We ran HSE06 on ordered InAs0.25P0.25Sb0.5 in No. 82 ([001] axis strained uniaxially by -1%) and found that its calculated E_g^dir is 0.475 eV, its elastic strain energy is 0.434 meV atom⁻¹ and its uniaxial stress (tension positive) is -0.544 GPa.
When CSe2 in Pnma is calculated with rVV10, the calculated E_g^dir is 1.900 eV.
We ran r2SCAN on CdPtF6 in No. 148 and found that its calculated E_g^dir is 2.826 eV.
When C6H8O4 in P1 (at 3 GPa) is calculated with DD-r²SCANH (remark: doubtful: the cell's symmetry or starting geometry may have kept it from a lower structure), the calculated E_g^dir is 6.937 eV.
We ran HSE06 on the (110) surface of K2Se5 in C2/m (12.3 Å film) and found that its calculated E_g^dir is 2.125 eV.
We ran B3PW91 on YTaN2O in No. 42 (in the unit cell of LaTaN2O) and found that its calculated E_g^dir is 3.230 eV. Experiment gives unstrained YTaN2O (alloy, Pnma) a band gap of 2.1 eV (diffuse reflectance).
We ran rMGGAC on SrCdO2 in Pnma and found that its calculated E_g^dir is 1.472 eV.
We ran TPSSh on S in No. 63 (under 4 GPa) and found that its calculated E_g^dir is 1.516 eV.
We ran B1WC on CaAgAs in No. 216 and found that its calculated E_g^dir is 0.489 eV.
When BaPbHgO2Cl2 in No. 8 is calculated with GW (G0W0 from r²SCAN), the calculated E_g^dir is 4.358 eV.
We ran r2SCAN on cubic AlSb ([111] axis strained uniaxially by -2%) and found that its calculated E_g^dir is 1.933 eV. When unstrained AlSb (zincblende, F-43m) is measured, the smallest direct gap is 2.3 eV (0 K, at zone centre).
We ran r²SCAN+D3(BJ) on GeH3BrClF in Pnma and found that its calculated E_g^dir is 2.830 eV.
When ordered Zr2FePtSb0.5As1.5 in No. 5 is calculated with B3PW91, the calculated E_g^dir is 1.992 eV.
We ran DD-RSH-CAM on cubic Ca2Sn in Fm-3m (+1% uniaxial strain along [001]) and found that its calculated E_g^dir is 1.107 eV. As measured, unstrained Ca2Sn (Pnma) has a band gap of 0.9 eV (298 K).
We ran HSE06+D3(BJ) on C11H20N2O3 in P1 and found that its calculated E_g^dir is 6.461 eV.
When a (010)-oriented Ba2InPbP surface in No. 11 (slab thickness = 9.5 Å) is calculated with HSE06, the calculated E_g^dir is 0.309 eV.
When LuHOSe in No. 11 is calculated with LDA, the calculated E_g^dir is 2.606 eV.
When Al2Se3 in No. 33 ([100] axis strained uniaxially by -1.6%) is calculated with GW (G0W0 from r²SCAN), the calculated E_g^dir is 2.194 eV. As measured, unstrained Al2Se3 (wurtzite, P63mc) has a band gap of 3.1 eV (298 K).
When orthorhombic BaSi2 in No. 62 (biaxial ε_∥ = -0.75%, (010) plane) is calculated with HSE06, the calculated E_g^dir is 1.425 eV. As measured, BaSi2 (Pnma) has a smallest direct gap of 1.39 eV (film, 500 nm, 295 K, direct absorption edge from photocurrent spectrum).
We ran PBEsol on Ba2LaTaO6 in No. 25 and found that its calculated E_g^dir is 3.224 eV.
We ran r2SCAN on MgCd2S3 in No. 164 and found that its calculated E_g^dir is 2.006 eV.
When HfIn2F8 in No. 12 is calculated with evGW0@r²SCAN, the calculated E_g^dir is 6.680 eV.
When Cu2TeCl6 in No. 148 is calculated with B3PW91, the calculated E_g^dir is 3.115 eV.
When ZnSc2ZrN4 in No. 82 is calculated with GW (G0W0 from HSE06), the calculated E_g^dir is 4.094 eV.